{"compound": "hexagonal intermetallic Ti2Pd3Pt3", "space_group": "P6_3/mmc", "method": "r2SCAN meta-GGA", "atomic volume [Å³/atom]": 15}
{"compound": "Zn2Co3IrS8", "space_group": "P-43m", "method": "r2SCAN, harmonic", "frequency of the lowest-lying optic mode at the Brillouin-zone centre (r²SCAN, imaginary taken as negative) [cm^-1]": 98, "maximum Γ-point phonon frequency ω_max (r²SCAN, no non-analytic term correction) [cm^-1]": 430, "ω_min at cell-doubling q-points (r2SCAN, negative if imaginary) [cm^-1]": 56, "frequency of the most unstable phonon mode from r2SCAN (negative, or 0 if all modes are stable) [cm^-1]": 0, "r²SCAN maximum phonon frequency ω_max [cm^-1]": 430, "mean vibrational frequency from the r²SCAN functional [cm^-1]": 267}
{"compound": "tetragonal intermetallic Ba2Au5Ga(100)", "space_group": "I4mm", "system": "slab thickness = 9.8 Å", "method": "HSE06 hybrid DFT", "electron work function [eV]": 3.7}
{"compound": "tetragonal intermetallic SrMgIn3", "space_group": "I-4m2", "method": "r2SCAN meta-GGA", "strontium 4d density of states at the Fermi energy per eV per strontium atom": 0.27, "indium 5s density of states at the Fermi energy per eV per indium atom": 0.032, "indium 5p density of states at the Fermi energy per eV per indium atom": 0.24}
{"compound": "monoclinic FeAsTe", "space_group": "P2_1", "method": "HSE06 hybrid DFT", "calculated electronic band gap [eV]": 1.1}
{"compound": "orthorhombic yttrium tungstate", "space_group": "Pbcn", "system": "H(i) center, at the allowed chemical potentials that minimize its formation energy", "method": "r2SCAN with HSE06 band edges", "defect formation energy at the valence band maximum (q = +1) [eV]": -2.17, "defect formation energy at the valence band maximum (q = 0) [eV]": 2.37, "defect formation energy at the valence band maximum (q = -1) [eV]": 6.52}
{"compound": "monoclinic Cu2Al2TeSe3", "space_group": "C2", "method": "DD-r2SCANH with spin-orbit coupling", "minimum direct energy gap less the fundamental gap with the dielectric-dependent hybrid DD-r²SCANH [eV]": 0.00}
{"compound": "orthorhombic Pa2Se4Br", "space_group": "Ima2", "method": "r2SCAN+rVV10", "E_form [eV per atom]": -1.5}
{"compound": "SrV2O6", "space_group": "C2/c", "method": "r2SCAN meta-GGA", "wavenumber of the most intense Raman band [cm^-1]": 986, "percentage of the total Raman spectral area in the strongest line": 33, "scattering efficiency per unit path length and solid angle of the strongest Raman peak [×10⁻⁹ per cm per sr]": 250, "total Raman scattering efficiency S [×10⁻⁹ per cm per sr]": 760, "⟨ε_∞⟩": 3.12}
{"compound": "hexagonal intermetallic CaYIn", "space_group": "P6_3/mmc", "method": "r2SCAN meta-GGA", "400–700 nm absorption cross section per volume of a sphere in water in the small-particle limit [μm²/μm³]": 21, "700–1350 nm absorption cross section per volume of a sphere in water in the small-particle limit [μm²/μm³]": 4.2}
{"compound": "cubic K4Ba4Hg4Bi3Sb", "space_group": "P-43m", "method": "r2SCAN meta-GGA", "hole effective mass (harmonic mean over directions) [m_e]": 0.319, "mixing energy relative to KBaHgBi and KBaHgSb in the F-43m structure [meV atom⁻¹]": 0.086}
{"compound": "triclinic AgInSnTe2Se2", "space_group": "P1", "method": "DFT (PBEsol)", "E_form [eV per atom]": -0.3}
{"compound": "tetragonal intermetallic VFe6Al", "space_group": "P4/mmm", "method": "r2SCAN meta-GGA", "400–700 nm absorption cross section per volume of a sphere in water in the small-particle limit [μm²/μm³]": 11, "700–1350 nm absorption cross section per volume of a sphere in water in the small-particle limit [μm²/μm³]": 4.8}
{"compound": "hexagonal intermetallic ErCuPb", "space_group": "P6_3mc", "method": "r2SCAN meta-GGA", "Er 5d electron count per atom (filled states)": 2.2, "DOS-weighted average of E − E_F over occupied Er 5d states [eV]": -2.68, "Cu 3d electron count per atom (filled states)": 9.7, "DOS-weighted average of E − E_F over occupied Cu 3d states [eV]": -3.51, "Pb 6s electron count per atom (filled states)": 1.5, "DOS-weighted average of E − E_F over occupied Pb 6s states [eV]": -9.57}
{"compound": "monoclinic intermetallic Ti3Ta2Nb2", "space_group": "C2/m", "method": "r2SCAN meta-GGA", "hyperbolic bandwidth [eV]": 0.00, "mean ε2 over 800–2500 nm (interband only, no Drude term)": 46}
{"compound": "Pd3Pt4Ge", "space_group": "I4/mmm", "method": "r2SCAN meta-GGA", "bandgap calculated with spin–orbit coupling (SOC) [eV]": 0.00}
{"compound": "VPd4Pt4", "space_group": "I4/mmm", "method": "r2SCAN meta-GGA", "mean ε2 over 800–2500 nm (interband only, no Drude term)": 82}
{"compound": "tetragonal intermetallic Mg2Rh4AlSn", "space_group": "P4/mmm", "method": "r2SCAN meta-GGA", "Sn 5p electron count per atom (filled states)": 2.9, "DOS-weighted average of E − E_F over occupied Sn 5p states [eV]": -4.20}
{"compound": "Y2SiO5", "space_group": "P21/c", "system": "at 300 K", "method": "r2SCAN meta-GGA", "lattice contribution to the thermal conductivity parallel to a [W/m-K]": 2.3, "b-axis lattice thermal conductivity [W/m-K]": 2.7, "LTC along the c-axis [W/m-K]": 3.0, "experiment": "Y2SiO5 (C2/c): thermal conductivity = 4.4 W/(m K) (295 K); Y2SiO5 (phase not stated): thermal conductivity = 4.5 W/(m K)"}
{"compound": "tetragonal palladium copper arsenide (Pd4CuAs2)", "space_group": "P4/mmm", "method": "r2SCAN meta-GGA", "400–700 nm absorption cross section per volume of a sphere in water in the small-particle limit [μm²/μm³]": 19, "700–1350 nm absorption cross section per volume of a sphere in water in the small-particle limit [μm²/μm³]": 6.0}
{"compound": "orthorhombic lead uranium oxide (Pb3UO6)", "space_group": "Pnma", "method": "r2SCAN meta-GGA", "electron band mass [m_e]": 12.00}
{"compound": "ZnSe0.964O0.036", "space_group": "P63mc", "system": "random alloy", "method": "r2SCAN meta-GGA", "mixing energy [meV atom⁻¹]": 17.0, "solid-solution interaction parameter W [eV per shared site]": 0.985, "ρ [g cm⁻³]": 5.30, "relative volume of mixing ΔV_mix/V_Vegard [%]": -0.1}
{"compound": "trigonal thallous selenide (Tl2Se)", "space_group": "P-3m1", "method": "HSE03", "lowest optical-branch frequency at the BZ center (negative for an imaginary mode) [cm^-1]": 44.72}
{"compound": "tetragonal La2Zn2SbAsO2", "space_group": "P4mm", "method": "r2SCAN meta-GGA", "11 component of the elastic stiffness tensor in Voigt notation [GPa]": 161, "12 component of the elastic stiffness tensor in Voigt notation [GPa]": 33.5, "13 component of the elastic stiffness tensor in Voigt notation [GPa]": 42.4, "33 component of the elastic stiffness tensor in Voigt notation [GPa]": 91.6, "44 component of the elastic stiffness tensor in Voigt notation [GPa]": 26.9, "66 component of the elastic stiffness tensor in Voigt notation [GPa]": 39.4}